Calculations on hexagonal phosphorus triiodide (PI3) [P63, hexagonal] with hybrid DFT (HSE06) yield a theoretical energy gap of 2.6 eV.
Calculations on rhombohedral LaNaTe2 [R-3m, rhombohedral] with DFT (r2SCAN) yield a ΔEf of -1.7 eV/atom.
Calculations on SrMnCr2S6 [C2/m] with DFT (PBE) yield a magnetization M of 0.0 Bohr magnetons per atom.
With vdW-DF-cx, we obtain for fluorite-type CoSi2 [Fm-3m] (at 15 GPa) a volume per atom of 12 A^3/atom. Measurements on CoSi2 (Fm-3m) at ambient pressure find a volume of 12.87 Å³/atom (diffraction).